Simulation summary

- Ni2FeCr (P4/mmm, No. 123): DFT (r2SCAN) computed energy gap 0.00 eV
- Ni5Pt2Co (I4/mmm, No. 139), uniaxially strained by +1.5% along [001]: WC computed energy gap 0.00 eV
- PbSe3 (Pnma, No. 62): hybrid DFT (HSE06) computed energy gap 0.33 eV
- SnGa2ZnN4 (Pc, No. 7): hybrid DFT (HSE06) computed energy gap 2.18 eV
- Ga2ZnGeN4 (Pmn21, No. 31): G0W0 with spin-orbit coupling computed energy gap 3.48 eV [measured: Ga2ZnGeN4 (alloy, P63mc): band gap 3.02 eV]
- A15 IrV3, under +2.25% shear between [001] and [110]: DFT (r2SCAN) computed energy gap 0.00 eV [measured: unstrained IrV3 (A15, Pm-3n): band gap 0 eV (a metal, no gap)]
- Rb2PtO6H6 (R-3, No. 148): hybrid DFT (HSE06) computed energy gap 4.26 eV
- Li7CmO6 (P1): hybrid DFT (HSE06) computed energy gap 1.32 eV
- MgO (Fm-3m): hybrid DFT (HSE06) computed energy gap 6.54 eV [measured: band gap 7.7 eV (direct, optical)]
- TiTe (P63/mmc): DFT (r2SCAN) computed energy gap 0.00 eV
- YAu2Si (Pnma): DFT (r2SCAN) computed energy gap 0.00 eV
- NiTe2 (Pa-3, No. 205): hybrid DFT (HSE06) computed energy gap 0.00 eV [measured: NiTe2 (P-3m1): band gap 0 eV (a metal, no gap)]
- CrNaP2O7 (P21/c, No. 14): hybrid DFT (HSE06) computed energy gap 5.18 eV
- Al6Ti2Si (C2/m, No. 12): DFT (r2SCAN) computed energy gap 0.00 eV
- orthorhombic ZrPbO3, +3% biaxial strain parallel to (001), zero out-of-plane strain: hybrid DFT (HSE06) computed energy gap 3.72 eV
- Co7(HPO4)4(PO4)2 (P-1): hybrid DFT (HSE06) computed energy gap 4.51 eV